First-principles data

When Pb2MgWO6 (Pnma) is measured, the volume is 12.88 Å³/atom (diffraction). We ran r²SCAN on cubic Pb₂MgWO₆ and found that its average volume per atom is 12.7 Å³ per atom.

We ran r²SCAN on Be₂SiC₂ (space group P-4m2) and found that its average volume per atom is 8.2 Å³ per atom.

When Nb₂TaC₃ (space group P-3m1) is calculated with r²SCAN, the average volume per atom is 11.2 Å³ per atom.

We ran r²SCAN on NaHoTi₂O₆ (space group Pbcm) and found that its average volume per atom is 11.0 Å³ per atom.

We ran PBEsol on Zn₂STe (space group R3m) (uniaxially strained by -1.5% along [0001]) and found that its average volume per atom is 23.3 Å³ per atom.

When Hf₂FeSi₂ (space group C2/m) is calculated with PBEsol, the average volume per atom is 15.2 Å³ per atom.

We ran PBE on TaP (space group I4₁md) (under 2 GPa pressure) and found that its average volume per atom is 15.7 Å³ per atom.

We ran PET-MAD-S 1.6 (machine-learned potential) on LaYO₃ (space group P3m1) and found that its average volume per atom is 15.0 Å³ per atom.

As measured, KCuTe (P63/mmc) has a volume of 28.57 Å³/atom (diffraction). We ran r2SCAN+D3(BJ) on KCuTe (space group P4/nmm) and found that its average volume per atom is 26.2 Å³ per atom.

In experiments on unstrained ZnTe (F-43m), the volume is 28.22 Å³/atom (diffraction). When sphalerite ZnTe (uniaxially strained by +1% along [111]) is calculated with PBEsol, the average volume per atom is 28.1 Å³ per atom.

We ran PBEsol on Co₃NSe (space group Fd-3m) and found that its average volume per atom is 11.2 Å³ per atom.

In experiments on K (Im-3m), the volume is 72.23 Å³/atom (78 K, diffraction). We ran LDA on bcc K and found that its average volume per atom is 58.6 Å³ per atom.

When GaBP₂ (space group P-4m2) (under 1.5 GPa pressure) is calculated with PBE, the average volume per atom is 15.7 Å³ per atom.

When rock-salt SrTe (space group Fm-3m) (at 4 GPa) is calculated with PBEsol, the average volume per atom is 33.0 Å³ per atom.

We ran r2SCAN+D4 on GaNH₂ (space group P-3m1) and found that its average volume per atom is 10.5 Å³ per atom.

We ran PBE on Mn₂TeO₆ (space group P-31m) and found that its average volume per atom is 10.9 Å³ per atom.